| Crystal | Symmetry | System | Theory | Remark | Calculated band gap [eV] | experiment |
|---|---|---|---|---|---|---|
| rhombohedral gold monocyanide (AuCN) | No. 160 | - | PBEsol+D3(BJ) | doubtful: it relaxed to a cell whose proportions differ from the given one's by over 8% | 2.5 | - |
| Li4HgSb2 | R-3m | - | DFT-HSE06 | - | 1.0 | - |
| ErAuCu4 | F-43m | +2.4% biaxial strain in the (001) plane, other dimensions held | DFT-HSE06 | - | 0.0 | - |
| W2IrRh3Al2 | Cmcm | - | DFT-HSE06 | - | 0.0 | - |
| Mg2Mn2Ta2O9 | P-3c1 | - | DFT-HSE06 | - | 4.2 | - |
| Ba2BiNbO6 | R-3 | - | DFT-HSE06 | - | 3.1 | Ba2BiNbO6 (double perovskite, R-3): band gap = 2.8 eV (film, 300 K, UV-vis-NIR absorption) |
| SrMoPO2 | P4/mmm | at 12 GPa | DFT-r2SCAN | - | 0.0 | - |
| monoclinic AlBa3LaO8Si | No. 7 | - | DFT-HSE06 | - | 6.0 | - |
| NaLiZnP2O7 | C2221 | - | DFT-r2SCAN | - | 5.1 | - |
| monoclinic Ca6OS5 | No. 12 | - | DFT-HSE06 | - | 3.5 | - |
| CdCrSi4O10 | P4/ncc | - | vdW-DF-cx | - | 1.4 | - |
| tetragonal Mg4RbSb3 | No. 123 | at 2 GPa | DFT-HSE06 | - | 1.1 | - |
| monoclinic PdRb2SSe | No. 8 | - | DFT-HSE06 | - | 2.1 | - |
| PaSb2 | P4/nmm | - | r²SCAN+rVV10 | - | 0.0 | - |
| Hf3TiC2N2 | Cmmm | - | mBEEF | - | 0.0 | - |
| chalcopyrite BeP2Sn | - | - | DFT-HSE06 | - | 1.6 | - |